Computed values

Q: What does PET-OMAD-S (machine-learned potential) give for hexagonal VB2 (at 15 gigapascals)?
A: The lowest zone-centre optic mode frequency (negative when imaginary) is 510.4 cm-1, the average linear thermal expansion coefficient at 300 K is 5.326 ppm/K, the CTE perpendicular to c at 300 K is 6.500 ppm/K, the linear thermal expansion coefficient parallel to the c axis at 300 K is 2.978 ppm/K, the mode-averaged Grüneisen parameter at T = 300 K is 1.525 and the constant-pressure heat capacity at 300 K is 43.26 J/(mol K).
In the lab, VB2 (P6/mmm) at ambient pressure shows a linear thermal expansion coefficient of 7.6 10⁻⁶/K, a linear thermal expansion coefficient of 4.7 10⁻⁶/K (in the basal plane, 300 K, high-temperature X-ray powder diffraction), a linear thermal expansion coefficient of 7.6 10⁻⁶/K (300 to 1300 K) and a heat capacity of 46.98 J/(mol K) (298 K).

Q: What does PET-OMAD-S (machine-learned potential) give for K2PtC2 (P-3m1)?
A: The lowest zone-centre optic mode frequency (negative when imaginary) is 50.88 cm-1, the average linear thermal expansion coefficient at 300 K is 23.29 ppm/K, the CTE perpendicular to c at 300 K is 37.00 ppm/K, the linear thermal expansion coefficient parallel to the c axis at 300 K is -4.126 ppm/K, the mode-averaged Grüneisen parameter at T = 300 K is 1.371 and the constant-pressure heat capacity at 300 K is 106.90 J/(mol K).

Task: estimate the PBEsol result for Rh2CuAl (P4/mmm).
Answer: lowest zone-centre optic mode frequency (negative when imaginary) 97.07 cm-1, average linear thermal expansion coefficient at 300 K 9.114 ppm/K, mode-averaged Grüneisen parameter at T = 300 K 1.970, constant-pressure heat capacity at 300 K 95.08 J/(mol K) and entropy at 298.15 K 115.48 J/(mol K)

Task: estimate the PBEsol result for LiInSe2 (R-3m).
Answer: lowest zone-centre optic mode frequency (negative when imaginary) 79.90 cm-1, average linear thermal expansion coefficient at 300 K 23.27 ppm/K, CTE perpendicular to c at 300 K 20.05 ppm/K, linear thermal expansion coefficient parallel to the c axis at 300 K 29.70 ppm/K, mode-averaged Grüneisen parameter at T = 300 K 1.622 and constant-pressure heat capacity at 300 K 98.84 J/(mol K)
Experiment gives LiInSe2 (Pna21) a linear thermal expansion coefficient of 9.97 10⁻⁶/K (303 to 703 K, variable-temperature powder XRD), a linear thermal expansion coefficient of 5.64 10⁻⁶/K (along c, 303 to 703 K, powder X-ray diffraction) and a heat capacity of 95.08 J/(mol K) (295 K, calorimetry).

Task: estimate the PBEsol result for ordered Sc0.75Ga0.25N (I4/mmm).
Answer: lowest zone-centre optic mode frequency (negative when imaginary) 92.63 cm-1, average linear thermal expansion coefficient at 300 K 11.68 ppm/K, CTE perpendicular to c at 300 K 13.05 ppm/K, linear thermal expansion coefficient parallel to the c axis at 300 K 8.947 ppm/K, mode-averaged Grüneisen parameter at T = 300 K 2.488 and constant-pressure heat capacity at 300 K 39.80 J/(mol K)

Q: What does PBEsol give for LiPt (P-6m2)?
A: The lowest zone-centre optic mode frequency (negative when imaginary) is 203.3 cm-1, the average linear thermal expansion coefficient at 300 K is 11.93 ppm/K, the CTE perpendicular to c at 300 K is 7.998 ppm/K, the linear thermal expansion coefficient parallel to the c axis at 300 K is 19.80 ppm/K, the mode-averaged Grüneisen parameter at T = 300 K is 1.588 and the constant-pressure heat capacity at 300 K is 44.70 J/(mol K).

Task: estimate the PBEsol result for fluorite-type SrCl2 (Fm-3m).
Answer: lowest zone-centre optic mode frequency (negative when imaginary) 141.3 cm-1, average linear thermal expansion coefficient at 300 K 22.87 ppm/K, mode-averaged Grüneisen parameter at T = 300 K 1.819, constant-pressure heat capacity at 300 K 74.70 J/(mol K) and entropy at 298.15 K 114.09 J/(mol K)
Measurements on it find a linear thermal expansion coefficient of 24.2 10⁻⁶/K (300 K, smoothed values, cast specimen, fused quartz push-rod dilatometry), a heat capacity of 75.6 J/(mol K) (298.15 K, evaluated compilation) and a standard entropy of 28 cal/(mol K) (298 K).

Q: What does PBEsol give for α-AlH3 (at 3 gigapascals)?
A: The lowest zone-centre optic mode frequency (negative when imaginary) is 284.5 cm-1, the average linear thermal expansion coefficient at 300 K is 6.337 ppm/K, the CTE perpendicular to c at 300 K is 7.427 ppm/K, the linear thermal expansion coefficient parallel to the c axis at 300 K is 4.156 ppm/K, the mode-averaged Grüneisen parameter at T = 300 K is 0.455 and the constant-pressure heat capacity at 300 K is 38.644 J/(mol K).
When AlH3 (R-3c) at ambient pressure is measured, the heat capacity is 41.16 J/(mol K) (298.15 K, low-temperature calorimetry).